{"formula": "SmIrIn", "sg": "P-62m, no. 189", "xc": "DFT (r2SCAN)", "enthalpy of formation [eV atom⁻¹]": -0.8}
{"formula": "K2TiS3", "sg": "C2/c, no. 15", "xc": "the Bethe-Salpeter equation (on r2SCAN's bands)", "lowest singlet exciton binding energy from the Bethe–Salpeter equation [eV]": 0.627, "E(first bright exciton) − E(S1) [meV]": 0.000, "E(first non-dark singlet) − E(S1) [meV]": 0.000, "total oscillator strength of the lowest bright exciton [per nm³]": 0.97, "oscillator strength of the first bright exciton along its strongest polarization direction [per nm³]": 2.9, "singlet–triplet energy gap ΔEST [meV]": 74.9}
{"formula": "wurtzite copper iodide", "sg": "P63mc, no. 186", "xc": "PET-OMAD-S (machine-learned potential)", "V/N [Å³ per atom]": 26, "measured": "volume 28.51 Å³/atom (diffraction)"}
{"formula": "MnB2O4", "sg": "I-4, no. 82", "case": "double counting: following, kelvin: 600", "xc": "PBEsol+DMFT at 600 K", "minimum of the magnetic-ion character at the VBM and at the CBM (DMFT, 0 if gapless or if the gap is set by a wide band) [%]": 56, "DMFT lasting moment m averaged over the Mn sites [Bohr magnetons]": 4.9}
{"formula": "TaW", "sg": "P4/nmm, no. 129", "case": "periodic 4/4 multilayer", "xc": "EAM (force field)", "V/N [Å³ per atom]": 17}
{"formula": "Mn4Fe3ZnC2", "sg": "I4/mmm, no. 139", "xc": "DFT (r2SCAN)", "V/N [Å³ per atom]": 12}
{"formula": "Li2Mn3CuP3", "sg": "P4/nmm, no. 129", "xc": "DFT (r2SCAN)", "max. atomic moment [Bohr magnetons]": 3.79, "saturation magnetization [T]": 0.00, "magnitude of the spin polarization at the Fermi level [%]": 0.0, "min(E_non-FM) − EFM [meV per magnetic atom]": -497}
{"formula": "MgCu2-type HfMo2", "xc": "DFT-PBEsol", "Hill-averaged Poisson ratio": 0.352, "aggregate compressional wave velocity VP [km s⁻¹]": 5.105, "S-wave velocity of the polycrystalline material [km s⁻¹]": 2.437, "θD^el [K]": 314.2}